Simulation summary

| formula | symmetry | case | theory | remark | result | measured |
|---|---|---|---|---|---|---|
| strontium copper oxide SrCu2O4 | I4_1/a | at 600 K | r²SCAN | - | 3rd-order/2nd-order force ratio in percent for thermal displacements with classical statistics 22; percent of heat-carrying phonon scattering due to four-phonon processes 8; off-diagonal contribution to lattice thermal conductivity in percent 7 | - |
| BiO2 | C2/c | neutral O vacancy, site 8f at 0.09 0.08 0.98, O-rich | r²SCAN | - | defect formation enthalpy ΔH_f 1.19 eV | - |
| SrIrIn4 | Pmma | - | r²SCAN | - | volume per atom 24.2 A^3/atom | - |
| amorphous Si80Al20 oxynitride with 48% N | - | - | r2SCAN+rVV10 | a learned potential made the glass | isochoric specific heat capacity from harmonic phonons at 500 K 0.971 J g⁻¹ K⁻¹; isochoric specific heat capacity from harmonic phonons at 600 K 1.04 J g⁻¹ K⁻¹ | - |
| usovite-type Ba2CaCuCr2F14 | - | - | r2SCAN+U | - | size of the Ca NMR quadrupolar coupling C_Q 2.54 MHz; position of the highest-frequency peak in the calcium NQR spectrum 0.511 MHz; V_zz at the Cu nucleus -20.7 ×10²¹ V/m²; Cu-site field-gradient asymmetry parameter 0.69; size of the Cu NMR quadrupolar coupling C_Q 110 MHz; position of the highest-frequency peak in the copper NQR spectrum 59.3 MHz | - |
| lutetium rhenium oxide Lu5Re2O12 | C2/m | - | r²SCAN | - | net spin moment 0.00 μ_B/atom | - |
| MgRh5 intermetallic | P-62m | +1% biaxial strain in the (0001) plane | r²SCAN | - | volume per atom 14.3 A^3/atom | - |
| YAG (Y3Al5O12) | Ia-3d | neutral Al vacancy, site 24d at 0.38 0 0.25, Al-rich | r²SCAN | - | ΔE_f without atomic relaxation 13.23 eV; variation of the total magnetic moment 1 μ_B | - |
| I41/a BaMoO4(101) on P42/mnm GeO2(100) | - | - | r2SCAN+rVV10 | - | work of separation (WoS) 0.229 J m-2; minimum interfacial distance 2.84 Å; interface dipole -0.120 eV | - |
| CdZn4Te4Se | Imm2 | F replacing Se | r2SCAN+rVV10 with HSE06 band edges | - | ZPL energy for electron capture by the 0 charge state 1.15 eV; mean phonon energy of the q → q − 1 electron-capture transition with q = 0 14 meV | - |
| Pd4AuGa | Cmmm | - | r²SCAN | - | ω_p 4.95 eV; root-mean-square Fermi velocity 6.18 ×10⁵ m/s; product of electrical resistivity ρ and carrier mean free path λ 13.9 ×10⁻¹⁶ Ω m²; lowest free-carrier plasma energy 3.68 eV; largest principal value of ω_p 5.80 eV; ρλ along the most favorable axis 10.1 ×10⁻¹⁶ Ω m² | - |
| rhombohedral CsGeCl3 | R3m | - | r2SCAN+rVV10 and r2SCAN | - | position of the strongest Raman peak 187 cm^-1; percentage contribution of the strongest mode to the total integrated Raman intensity 70; absolute Raman scattering efficiency of the strongest line 7500 ×10⁻⁹ per cm per sr; total Raman scattering efficiency 11000 ×10⁻⁹ per cm per sr; average electronic dielectric constant 3.91 | - |
| C3H3F3LiNO3S | P2_1/c | - | r2SCAN+rVV10 | - | H 1s orbital occupancy per atom 0.6; H 1s-band center vs. VBM (occupied states) -4.02 eV; S 3p orbital occupancy per atom 1.4; S 3p-band center vs. VBM (occupied states) -5.57 eV; F 2p orbital occupancy per atom 5.1; F 2p-band center vs. VBM (occupied states) -5.04 eV | - |
| HfZrV6Ge4 | Amm2 | -1.2% biaxial strain in the (001) plane | r2SCAN+D3(BJ) | doubtful: the average over energy may be far from the value at the Fermi level itself, and can even change the other way | mean density of states in a window of roughly ±0.4 eV centred on E_F 0.467 states/eV per atom | - |
| chalcopyrite MgSiP2 | - | - | HSE | - | theoretical minimum direct band gap 1.99 eV; calculated density 2.28 g/cm^3; formation energy ΔE_cp relative to the most competing phases -68 meV atom⁻¹ | band gap = 2.34 eV (chalcopyrite, UV-vis-NIR transmittance), density = 2.3 g/cm³ (chalcopyrite, 298 K, X-ray) |
| yttrium bismuth cobalt sulfide YBiCoS5 | Cmme | - | r2SCAN+rVV10 | - | calculated density 4.81 g/cm^3; formation energy ΔE_cp relative to the most competing phases 322 meV atom⁻¹; cohesive energy per atom 4.18 eV atom⁻¹; Fermi-level density of states 0.20 per eV per atom | - |
| ZrSi5N8 | I-4 | - | GGA-PBEsol | - | total (electronic + ionic) dielectric constant 16.4 | - |
| cubic GaN(110)/cubic CeO2(110) stack | - | - | r2SCAN+rVV10 | - | work of separation (WoS) 1.23 J m-2; minimum interfacial distance 1.89 Å; interface dipole 2.01 eV | - |
| LiTlNd2Mo4O16 | C2/c | - | r²SCAN | 4f levels left out | hull distance 0.0 meV atom⁻¹; calculated density 5.59 g/cm^3; spin-orbit-corrected formation energy per atom -2.505 eV atom⁻¹ | - |
| hafnium rhodium germanide HfRhGe | Pnma | - | r²SCAN | - | unscreened plasma energy of the conduction electrons 3.03 eV; smallest eigenvalue of the unscreened plasma frequency tensor 2.66 eV; lowest plasmon energy ħω_pl 20.32 eV; solar energy absorption of an opaque layer 49 %; daylight transmittance of a 10 nm film 25 %; width of the hyperbolic region 0.00 eV | - |
| bismuth chromium oxide BiCrO3 | R3m | - | r2SCAN+U shifted to the HSE06 gap | - | n(0) 2.38; ε_∞ 5.68; index of refraction at 589 nm 2.47; double refraction at long wavelengths 0.027; birefringence value (Δn) at λ = 589 nm 0.041; V-number 22 | - |
| Mn4IrPt2Ga intermetallic | I-4m2 | - | r²SCAN | - | shear modulus G 68 GPa; Young's modulus of elasticity 179 GPa | - |
| GeS2 | Fdd2 | Ti substituting for Ge (site 1 of 2), 1 in 12 | GGA-PBEsol | - | substitution energy -2.07 eV | - |
| rubidium barium molybdenum oxide Rb2BaMo2O8 | R-3m | - | HSE | - | ε_∞ 2.86; optical refractive index 1.69; n_max − n_min 0.044; sub-bandgap reflectance 0.066; electronic polarizability 21.6 Å³ per formula unit | - |